First-principles data

cesium gadolinium zinc telluride (CsGdZnTe₃) (No. 63) | PBE0 | mean atomic volume: 38 Å^3/atom [lab value: volume 35.98 Å³/atom (153 K, diffraction)]
ordered PbSe₁.₅S₀.₅ (No. 42) | DFT-r2SCAN | mean atomic volume: 26 Å^3/atom
B2 C1 Pt2 Th1 (No. 139) | PET-MAD-S 1.6 (machine-learned potential) | mean atomic volume: 13 Å^3/atom
Cl3 Ir1 Te6 (No. 167) | DFT (LDA) | mean atomic volume: 28 Å^3/atom
Ir-Ni compound Ir₄Ni (No. 12), 8 GPa | CHGNet 0.3.0 (machine-learned potential) | mean atomic volume: 14 Å^3/atom
As1 Bi2 Se2 (No. 12), 4 GPa | rev-vdW-DF2 | mean atomic volume: 26 Å^3/atom
C₁₈H₁₀FeN₄ (No. 2) | r2SCAN+rVV10 | mean atomic volume: 11 Å^3/atom
Cs4AgI2Cl (P2/m) | r2SCAN+rVV10 | mean atomic volume: 51 Å^3/atom
palladium carbide (Pd₂C) (No. 58) | DFT-r2SCAN | mean atomic volume: 13 Å^3/atom
CuF2 (P42/mnm) | DFT-r2SCAN | mean atomic volume: 12 Å^3/atom [lab value: CuF2 (P21/c): volume 11.45 Å³/atom (diffraction)]
N2 S3 Sr2 Zr2 (No. 12) | DFT-r2SCAN | mean atomic volume: 22 Å^3/atom
Fe5CoPd2Ni2 (P4/mmm) | DFT-r2SCAN | mean atomic volume: 12 Å^3/atom
chromium iron arsenide (CrFe₃As₃) (No. 8) | r2SCAN+rVV10 | mean atomic volume: 15 Å^3/atom
magnesium iron nickel carbide (MgFe₂NiC) (No. 123) | DFT-r2SCAN | mean atomic volume: 11 Å^3/atom
hafnium cadmium carbide (Hf₄CdC₃) (No. 194) | DFT-r2SCAN | mean atomic volume: 15 Å^3/atom
Cr2 O7 P1 (No. 4) | r2SCAN+U | mean atomic volume: 14 Å^3/atom